DFT results

r²SCAN predicts that C15 TaCo2 (space group Fd-3m) has an unsigned on-site spin magnetic moment (Ta, w/ SOC) of 0.21 μ_B, an unsigned on-site spin magnetic moment (Co, w/ SOC) of 1.51 μ_B and a total m$_{s}$ (with SOC) of 3.09 μB per formula unit.

r²SCAN predicts that Pd$_{3}$Ag$_{2}$Au$_{3}$ (space group Immm) has an unscreened Drude plasma energy of 5.26 eV, a minimum unscreened ħω_p over polarizations of 4.89 eV, a plasmonic FOM (−Re ε/Im ε) at 633 nm of 0.45, a solar-weighted absorptance of an optically thick sample of 35 %, a fraction of daylight transmitted by a 10-nm-thick film of 30 % and a hyperbolic window width of 0.00 eV.

r²SCAN gives Li$_{4}$Ga$_{3}$Si$_{3}$O$_{12}$Cl sodalite (remark: signs depend on the cell's orientation) a piezoelectric matrix element e$_{14}$ (stress-charge form) of 0.18 C/m2.

evGW0 from r2SCAN gives CaHgO$_{2}$ (space group R$\bar{3}$m) a minimum direct band gap (evGW0) of 5.06 eV.

r²SCAN gives LiCuCdF6 (space group P-31c) a magnetization M of 0.00 μB per atom.

r2SCAN+rVV10 gives SrPaCl$_{6}$ (space group C2/m) an electron effective mass along a direction 2° from [101] of 3.3 mₑ and an electron effective mass along a direction 3° from [10$\bar{1}$] of 25 mₑ.

GGA-PBEsol predicts that Cu$_{4}$Sn (space group I4/m) ((001) in-plane biaxial strain of +0.8%) has a lowest zone-center optical phonon frequency (negative if imaginary) of 102.2 1/cm.

r²SCAN gives NbMn$_{4}$Zn (space group F$\bar{4}$3m) an atomic volume of 13.5 Å^3/atom.

r²SCAN predicts that Sr$_{3}$Mo$_{2}$N$_{6}$ (space group Imm2) (remark: signs depend on the cell's orientation) has a Pockels coefficient r$_{51}$ of 7.65 pm/V, a Pockels coefficient r$_{13}$ of 3.72 pm/V, a Pockels coefficient r$_{33}$ of 1.51 pm/V, a Pockels coefficient r$_{23}$ of 0.73 pm/V and a Pockels coefficient r$_{42}$ of 0.69 pm/V.

r2SCAN+rVV10 predicts that AgIn$_{5}$S$_{8}$ (space group P$\bar{4}$2m) has an EFG V$_{zz}$ (Ag) of -1.37 ×10²¹ V/m² and a silver electric field gradient (EFG) asymmetry parameter of 0.00.

r²SCAN predicts that a randomly substituted solid solution of Fe$_{0.5}$Ti$_{0.5}$B (space group Pnma) has an energy of mixing of 33.6 meV per atom, a regular-solution coefficient of the mixing energy of 0.269 eV per shared site, a volumetric mass density of 5.55 g/cm3 and a departure of the cell volume from Vegard's law (positive if larger) of 0.6 %.

r²SCAN predicts that the cesium potassium lutetium fluoride Cs2KLuF6 (space group I4/m) has an average Bader charge of Cs of 0.92 e, an average Bader charge of K of 0.89 e, an average Bader charge of Lu of 2.32 e and an average Bader charge of F of -0.84 e.

HSE06@PBE gives NaNCO (space group R3m) (at a pressure of 2.5 GPa) a calculated E$_{g}$ of 6.04 eV.

r²SCAN gives a neutral titanium-on-strontium antisite (Ti$_\text{Sr}$) (site 2 of 2) in Sr$_{3}$Ta$_{2}$TiO$_{9}$ (space group P$\bar{3}$m1) (45-atom host supercell, chemical potentials taken from the elemental phases) a ΔE$_{f}$ of 4.00 eV.

r2SCAN+U gives AgNiF$_{6}$ (space group P2$_{1}$/c) a Néel temperature of 294 K, a mean-field ordering temperature of 406 K, a Weiss constant θ of -135 K, an energy width of the spin-wave spectrum of 181 meV, a spin-wave velocity v$_{sw}$ (maximum) of 53 km s⁻¹ and a lowest magnon propagation speed of 36 km s⁻¹.

r2SCAN+rVV10 predicts that HgPSe$_{2}$S (space group P$\bar{1}$) has an EFG V$_{zz}$ (P) of -2.70 ×10²¹ V/m², a phosphorus electric field gradient (EFG) asymmetry parameter of 0.31, an EFG V$_{zz}$ (S) of 17.5 ×10²¹ V/m², a sulfur electric field gradient (EFG) asymmetry parameter of 0.27, a S quadrupolar coupling constant C$_{Q}$ (absolute value) of 29.3 MHz and a highest S NQR frequency of 14.8 MHz.

vdW-DF-cx predicts that Mg$_{2}$GaPN$_{4}$ (space group Pc) has a magnetization M of 0.00 μB per atom.

r2SCAN+U gives CaSc$_{2}$MoO$_{6}$ (space group P1) a constant-volume specific heat capacity at 298 K of 0.599 J/g·K.

HSE06+BSE gives Mg$_{2}$RuH$_{6}$ (space group Fm$\bar{3}$m) (at a pressure of 3 GPa) a 589 nm refractive index with excitonic contributions included of 2.418.

r2SCAN+rVV10 predicts that NaCuAl2Te4 (space group C2) has a shear modulus G of 15 GPa and a Young's modulus of elasticity of 39 GPa.

GGA-PBEsol gives LaYNi$_{7}$ (space group R3m) a DOS within ~0.4 eV of E$_{F}$ of 1.007 states/eV per atom, a spin polarisation of the electronic states near the Fermi level of -15.20 %, a maximum site-projected spin moment of 0.289 μ_B and a mixing energy relative to Y$_{2}$Ni$_{7}$ and La$_{2}$Ni$_{7}$ in the R$\bar{3}$m structure of 9.694 meV per atom.

r2SCAN+rVV10 shifted to the HSE06 gap predicts that RbNaTlBi (space group R3m) has a calculated absorption onset relative to the band gap of 0.40 eV, an energy at which direct absorption first reaches 10 per micrometre of 1.20 eV, a 589 nm absorption coefficient due to k-conserving transitions of 37 per μm and a theoretical maximum power conversion efficiency of a 0.5 μm thick solar cell from direct absorption of 17.2 %.

r2SCAN+U gives grattarolaite (Fe$_{3}$O$_{3}$(PO$_{4}$)) (space group R3m) (temperature: 600 K) a phonon frequency below which 50% of the heat is carried for a grain size of 100 nm of 81 1/cm and a phonon frequency below which 90% of the heat is carried for a grain size of 100 nm of 293 1/cm.

r2SCAN+U+rVV10 gives ordered Rb$_{0.5}$K$_{0.5}$VCl$_{4}$ (space group R$\bar{3}$) a magnetization M of 0.33 μB per atom.

r²SCAN gives SrLaMgTaO6 (space group P21) a B$_{0}$ of 149 GPa.

r2SCAN with HSE06 band edges predicts that the oxygen vacancy (V$_\text{O}$) in andalusite (Al$_{2}$SiO$_{5}$) (at (x, y, z) = (0.08, 0.14, 0), Wyckoff 4g) (remark: further charges may be stable) has a (2+/0) transition level above the valence band of 3.39 eV and a (2+/0) transition level below the conduction band of 3.43 eV.

r2SCAN+U predicts that Ba$_{4}$CoRe$_{2}$O$_{12}$ (space group R$\bar{3}$m) has an unsigned on-site spin magnetic moment (Co, w/ SOC) of 2.65 μ_B and a total m$_{s}$ (with SOC) of 3.00 μB per formula unit.

r²SCAN predicts that AuSn$_{2}$ (space group Fm$\bar{3}$m) has an atomic volume of 25.3 Å^3/atom. In experiments on AuSn2 (Pbca), the volume is 23.88 Å³/atom (diffraction).

r²SCAN predicts that ZrTiC2 (space group R-3m) has a volumetric mass density of 5.83 g/cm3, a formation energy ΔE$_{cp}$ relative to the most competing phases of 64 meV per atom, an atomisation energy per atom of 7.33 eV per atom and a DOS at E$_{F}$ of 0.13 per eV per atom.

r²SCAN gives YNi2Zn4 (space group P42/mnm) a small-sphere absorption in water over the 400–700 nm range of 16 μm²/μm³ and a small-sphere absorption in water over the 700–1350 nm range of 4.6 μm²/μm³.

r²SCAN predicts that Sr$_{2}$Rh$_{3}$PdSn$_{4}$ (space group P$\bar{4}$m2) has an electron occupation of the 5p subshell per tin atom of 2.8 and a DOS-weighted average of E − E$_{F}$ over occupied Sn 5p states of -2.96 eV.

r²SCAN predicts that AgScGeS3 (space group Cmcm) has a first-order pressure coefficient of the electronic gap of -56.3 meV/GPa, a calculated volumetric deformation potential of the energy gap of 2.33 eV, a calculated derivative of the smallest direct gap with respect to ln V of 0.40 eV and a bulk modulus B of 41.4 GPa.